Simulation summary

Calculations on Ga<sub>4</sub>AuPd<sub>3</sub>Ca<sub>2</sub> (P-4m2) with r2SCAN yield a rigidity modulus of 13.9 GPa, a tensile modulus of 39.8 GPa, a Poisson's ratio of 0.43, a density of 7.56 g/cm^3, a hydrostatic bulk modulus of 84.6 GPa and an A<sub>U</sub> of 3.8.

With LDA, we obtain for Sn2SbAs3 (Immm) a rigidity modulus of 37 GPa and a tensile modulus of 97 GPa.

Calculations on InSb<sub>2</sub>Te (P4/mmm) with r²SCAN+rVV10 yield a rigidity modulus of 25.4 GPa, a tensile modulus of 66.3 GPa, a Poisson's ratio of 0.31, a density of 6.91 g/cm^3, a hydrostatic bulk modulus of 56.8 GPa and an A<sub>U</sub> of 2.1.

With r2SCAN, we obtain for AuPd<sub>6</sub>Zr (P4/mmm) a rigidity modulus of 58 GPa and a tensile modulus of 157 GPa.

With r²SCAN+rVV10, we obtain for C23H18Ag2N12 (P1) a rigidity modulus of 3.9 GPa, a tensile modulus of 10.7 GPa, a Poisson's ratio of 0.37, a density of 1.79 g/cm^3, a hydrostatic bulk modulus of 12.9 GPa and an A<sub>U</sub> of 4.8.

Calculations on LaFeGe3 (I4mm) with r2SCAN yield a rigidity modulus of 51.6 GPa, a tensile modulus of 129 GPa, a Poisson's ratio of 0.25, a density of 7.13 g/cm^3, a hydrostatic bulk modulus of 84.8 GPa and an A<sub>U</sub> of 0.08.

Calculations on Ag<sub>5</sub>SF<sub>2</sub> (Cm) with r2SCAN yield a rigidity modulus of 14.2 GPa, a tensile modulus of 40.0 GPa, a Poisson's ratio of 0.41, a density of 7.71 g/cm^3, a hydrostatic bulk modulus of 68.5 GPa and an A<sub>U</sub> of 0.86.

With r²SCAN+rVV10, we obtain for Co<sub>3</sub>ZrSi<sub>2</sub> (C2/m) a rigidity modulus of 109 GPa and a tensile modulus of 275 GPa.

Measurements on Al3Sc (Pm-3m) find a shear modulus of 68 GPa and a Young's modulus of 164.2 GPa (polycrystal, ultrasonic pulse echo). With r2SCAN, we obtain for L12 Al<sub>3</sub>Sc a rigidity modulus of 80 GPa and a tensile modulus of 186 GPa.

With r2SCAN, we obtain for AlY<sub>6</sub>Si<sub>2</sub> (Immm) a rigidity modulus of 39.6 GPa, a tensile modulus of 98.0 GPa, a Poisson's ratio of 0.24, a density of 4.36 g/cm^3 and a hydrostatic bulk modulus of 62.0 GPa.

With r2SCAN, we obtain for Sr2Fe2OSe2F2 (I4/mmm) a rigidity modulus of 40.2 GPa, a tensile modulus of 102 GPa, a Poisson's ratio of 0.27, a density of 5.34 g/cm^3, a hydrostatic bulk modulus of 69.1 GPa and an A<sub>U</sub> of 0.47.

Calculations on Tb<sub>4</sub>N<sub>2</sub>Se<sub>3</sub> (C2/m) with r2SCAN yield a rigidity modulus of 41.0 GPa, a tensile modulus of 104 GPa, a Poisson's ratio of 0.27, a density of 7.18 g/cm^3, a hydrostatic bulk modulus of 71.4 GPa and an A<sub>U</sub> of 0.87.

With r2SCAN, we obtain for CoCaSrN<sub>2</sub> (C2/m) a rigidity modulus of 26 GPa and a tensile modulus of 67 GPa.

With r²SCAN+U, we obtain for Mn<sub>4</sub>Sr<sub>7</sub>O<sub>12</sub> (P2<sub>1</sub>/c) a rigidity modulus of 51.6 GPa, a tensile modulus of 130 GPa, a Poisson's ratio of 0.26, a density of 5.06 g/cm^3, a hydrostatic bulk modulus of 87.8 GPa and an A<sub>U</sub> of 0.15.

Calculations on Cu<sub>3</sub>Mg<sub>2</sub>Y (P6<sub>3</sub>/mmc) with r2SCAN yield a rigidity modulus of 34.3 GPa, a tensile modulus of 88.9 GPa, a Poisson's ratio of 0.29, a density of 5.17 g/cm^3, a hydrostatic bulk modulus of 72.3 GPa and an A<sub>U</sub> of 0.03.

Calculations on Al<sub>2</sub>GaRh (Cmcm) with r2SCAN yield a rigidity modulus of 56.5 GPa, a tensile modulus of 147 GPa, a Poisson's ratio of 0.30, a density of 6.23 g/cm^3, a hydrostatic bulk modulus of 114 GPa and an A<sub>U</sub> of 1.3.

With r²SCAN+rVV10, we obtain for CaTeO<sub>3</sub> (P2<sub>1</sub>) a rigidity modulus of 22 GPa and a tensile modulus of 55 GPa.

Calculations on Ga<sub>16</sub>Pd<sub>3</sub>Y<sub>4</sub> (P4/mmm) with r2SCAN yield a rigidity modulus of 46 GPa and a tensile modulus of 119 GPa.

Calculations on Mn5O8 (C2/m) with r²SCAN+U+rVV10 yield a rigidity modulus of 62 GPa and a tensile modulus of 165 GPa.

Calculations on AgMg<sub>11</sub>Ba (C2/m) with r2SCAN yield a rigidity modulus of 20.3 GPa, a tensile modulus of 51.5 GPa, a Poisson's ratio of 0.27, a density of 2.67 g/cm^3, a hydrostatic bulk modulus of 36.7 GPa and an A<sub>U</sub> of 0.83.

Calculations on ZnBa<sub>3</sub>ON<sub>2</sub> (P4/mmm) with r2SCAN yield a rigidity modulus of 30 GPa and a tensile modulus of 77 GPa.

Calculations on TiCaBaF<sub>7</sub> (P2<sub>1</sub>/c) with r²SCAN+U yield a rigidity modulus of 22 GPa and a tensile modulus of 59 GPa.

Calculations on AlRu<sub>3</sub>Zr<sub>2</sub> (P4/mmm) with r2SCAN yield a rigidity modulus of 92.4 GPa, a tensile modulus of 240 GPa, a Poisson's ratio of 0.30, a density of 8.86 g/cm^3, a hydrostatic bulk modulus of 200 GPa and an A<sub>U</sub> of 0.44.

Calculations on CuCrHfS4 (Cm) with r2SCAN yield a rigidity modulus of 32.0 GPa, a tensile modulus of 82.7 GPa, a Poisson's ratio of 0.29, a density of 5.13 g/cm^3, a hydrostatic bulk modulus of 65.8 GPa and an A<sub>U</sub> of 1.5.

With r2SCAN, we obtain for GaIr<sub>2</sub>LaSi (P4/nmm) a rigidity modulus of 50.7 GPa, a tensile modulus of 138 GPa, a Poisson's ratio of 0.36, a density of 11.4 g/cm^3, a hydrostatic bulk modulus of 163 GPa and an A<sub>U</sub> of 0.80.

With r²SCAN+U, we obtain for FeSr<sub>2</sub>F<sub>6</sub> (P2<sub>1</sub>/c) a rigidity modulus of 21.5 GPa, a tensile modulus of 55.6 GPa, a Poisson's ratio of 0.29, a density of 4.24 g/cm^3, a hydrostatic bulk modulus of 39.2 GPa and an A<sub>U</sub> of 1.2.

Calculations on Ir<sub>9</sub>Ta<sub>2</sub>Sc (P4/mmm) with r2SCAN yield a rigidity modulus of 192 GPa, a tensile modulus of 478 GPa, a Poisson's ratio of 0.25, a density of 19.9 g/cm^3, a hydrostatic bulk modulus of 316 GPa and an A<sub>U</sub> of 0.41.

With r2SCAN, we obtain for Co<sub>5</sub>Cu<sub>4</sub>Se<sub>8</sub> (P4/mmm) a rigidity modulus of 28 GPa and a tensile modulus of 72 GPa.

Calculations on LaPd3S4 (Pm-3n) with r2SCAN yield a rigidity modulus of 36 GPa and a tensile modulus of 97 GPa.

Calculations on AuIr<sub>4</sub>Sc<sub>5</sub> (P4/mmm) with r2SCAN yield a rigidity modulus of 72.9 GPa, a tensile modulus of 190 GPa, a Poisson's ratio of 0.30, a density of 11.5 g/cm^3, a hydrostatic bulk modulus of 161 GPa and an A<sub>U</sub> of 0.05.

With r2SCAN, we obtain for InCu<sub>4</sub>Tb (F-43m) a rigidity modulus of 57.2 GPa, a tensile modulus of 147 GPa, a Poisson's ratio of 0.29, a density of 9.48 g/cm^3, a hydrostatic bulk modulus of 116 GPa and an A<sub>U</sub> of 0.15.

Calculations on GaVRu<sub>2</sub> (P4/mmm) with r2SCAN yield a rigidity modulus of 118 GPa, a tensile modulus of 306 GPa, a Poisson's ratio of 0.30, a density of 10 g/cm^3, a hydrostatic bulk modulus of 252 GPa and an A<sub>U</sub> of 0.05.